DFT results

compound, symmetry, system, expt., functional, remark, result
FeCo2GaN, "P4/mmm, No. 123", -, -, r2SCAN meta-GGA, -, imaginary dielectric function ε_2 (interband only) at 0.5 eV 29; imaginary dielectric function ε_2 (interband only) at 0.75 eV 29; imaginary dielectric function ε_2 (interband only) at 1 eV 28; imaginary dielectric function ε_2 (interband only) at 1.25 eV 28; imaginary dielectric function ε_2 (interband only) at 1.5 eV 27; imaginary dielectric function ε_2 (interband only) at 2 eV 18
La2NiIrO6, "P21/c, No. 14", -, -, r²SCAN+U, -, elastic constant C46 1.4 GPa
CaPb2As2O6, "C2/m, No. 12", -, -, r2SCAN meta-GGA, -, CBM effective mass 0.61 m₀
sulfospurrite (calcium silicosulfate), -, -, "refractive index = 1.64 (silicocarnotite type, at 589 nm, greatest principal value), refractive index = 1.637 (ternesite, middle principal value, natural mineral)", r²SCAN shifted to the HSE06 gap, -, refractive index for 589 nm light polarised parallel to the a-axis 1.67; index of refraction along b at a wavelength of 589 nm 1.67; index of refraction for c-polarized light (589 nm) 1.66
rock-salt YTe, Fm-3m, -, -, r²SCAN+rVV10, -, DOS at E_F with SOC 0.56 per eV per atom
PtBi4, "C2/c, No. 15", -, -, r²SCAN+rVV10, -, DOS at E_F with SOC 0.39 per eV per atom
trizirconium tetranitride, "Fd-3m, No. 227", -, -, r2SCAN meta-GGA, -, E(VB) − E(VB−1) 0.00 eV
(11-20)-oriented Cd4HgS4Se surface, "R3m, No. 160", 8.3 Å thick, -, r²SCAN+D3(BJ), -, calculated band gap E_g 1.7 eV
Fr2RbH3, I4/mmm, -, -, r²SCAN+rVV10, -, average partial charge on francium by Bader partitioning 0.75 e; average partial charge on rubidium by Bader partitioning 0.79 e; average partial charge on hydrogen by Bader partitioning -0.76 e
Sc2HfZrN4, "P2/m, No. 10", -, -, r2SCAN meta-GGA, -, V_zz(Hf) -1.08 ×10²¹ V/m²; asymmetry parameter of the electric field gradient at Hf 0.92; magnitude of e²qQ/h at the Hf site 88.0 MHz; highest zero-field quadrupole resonance frequency of the Hf nuclei 17.1 MHz; V_zz(Zr) -0.45 ×10²¹ V/m²; asymmetry parameter of the electric field gradient at Zr 0.36
diindium trioxide, "R-3, No. 148", "+2.25% shear, axes [11-20] and [1-100]", -, DFT (PBEsol), doubtful, low-frequency dielectric constant 12
Sc2HfCu2, "P-3m1, No. 164", -, -, DFT (PBEsol), -, bulk modulus B 90 GPa
Zr2PtPdAl2, P-6m2, "neutral Zr vacancy, 36-atom cell, from the pure elements", -, DFT-LDA, doubtful: it includes the strain energy of another functional's geometry, energy of formation 2.3 eV
SrMgP3O2N5, P21/c, -, -, r²SCAN with HSE06 band edges, -, p-type pinning level above the valence band edge 1.21 eV; n-type doping limit below the CBM 1.92 eV
Ru2NiCu2Al5, Cm, -, -, MS-B86bl, -, DOS within ~0.2 eV of E_F 0.418 states/eV per atom
Th2CCl3, C2/m, -, -, r²SCAN+rVV10, -, energy above the convex hull 14 meV atom⁻¹; cohesive energy 5.94 eV/atom; density 6.31 g cm⁻³; spin-orbit-corrected formation energy per atom -1.873 eV/atom
fluorite-type LuH2, Fm-3m, -, a = 5.033 Å (fluorite type), BEEF-vdW, -, a-axis lattice constant 5.038 Å
Ta9S5, Aem2, -, -, r2SCAN meta-GGA, -, magnetic moment per atom 0.0 μB per atom
monoclinic zirconium(IV) oxide, -, Ti(Zr)–N(O) center, -, HSE06 hybrid DFT, N_O–Ti_Zr(+5) may not be converged, metastable (6+/5+) CTL above the VBM 0.16 eV; metastable (6+/5+) CTL below the CBM 5.05 eV
K2Cu2NiF6, "C2/m, No. 12", -, -, r²SCAN+U, -, electron m* at 14° relative to the a axis 0.65 m₀; electron effective mass along the b axis 0.72 m₀; electron effective mass at 14° from the normal to the ab plane 0.88 m₀
YCo2GeN, "Cmcm, No. 63", -, -, HSE06 hybrid DFT, -, calculated band gap E_g 0.0 eV
MgTiPt, P-3m1, -, -, r2SCAN meta-GGA, -, volume-normalized absorption cross section of a small nanosphere in water (400–700 nm) 20 μm²/μm³; volume-normalized absorption cross section of a small nanosphere in water (700–1350 nm) 5.1 μm²/μm³
PdAuSn, "F-43m, No. 216", -, -, DFT (PBEsol), -, ΔE_f -0.1 eV/atom
B8 magnesium telluride, -, -, MgTe (F-43m): band gap = 3.67 eV (2 K), r²SCAN+SOC, -, r2SCAN E_g w/ SOC 1.16 eV
C13H14AgClN2O4S2, P-1, -, -, r²SCAN+rVV10, -, effective mass of holes at 11° to the a-axis 4.7 m₀; hole eff. mass (15° from ab-plane normal) 15 m₀
Sr2GaVO6, "Fm-3m, No. 225", -, -, r2SCAN meta-GGA, -, low-frequency dielectric constant 58
MgCdS2, "P3m1, No. 156", -, -, r²SCAN shifted to the HSE06 gap, -, long-wavelength refractive index 2.30; electronic part of the relative permittivity (ε_el) 5.30; RI at 589 nm 2.43; Δn (long-wavelength limit) 0.127; birefringence at 589 nm 0.154; direct absorption edge (α = 1 μm⁻¹) 2.75 eV
PdSeO3 (palladium(II) selenite), C2/m, Nd replacing Pd, -, DD-RSH-CAM, further charges may be stable; 4f levels left out, (+/0) CTL above the VBM 2.27 eV; donor ionization energy (+/0) 1.46 eV
ZrIr2Ga, "I4/mmm, No. 139", -, -, r2SCAN meta-GGA, -, minimum optical phonon frequency ω_min at the Γ point (imaginary modes negative) 121.7 1/cm
Al2SiO4F2, Pnma, -, -, r2SCAN meta-GGA, -, calculated smallest direct gap 6.93 eV
BaCa2Au9, "R-3m, No. 166", -, -, r2SCAN meta-GGA, -, average Bader volume of Ba 24.6 Å^3; average Bader volume of Ca 14.3 Å^3; average Bader volume of Au 23.0 Å^3
Y2CuB4O10, "P21/c, No. 14", -, -, r2SCAN meta-GGA, -, one-dimensional rms displacement of Y atoms at 298 K 0.059 Å; one-dimensional rms displacement of Cu atoms at 298 K 0.067 Å; one-dimensional rms displacement of B atoms at 298 K 0.060 Å; one-dimensional rms displacement of O atoms at 298 K 0.066 Å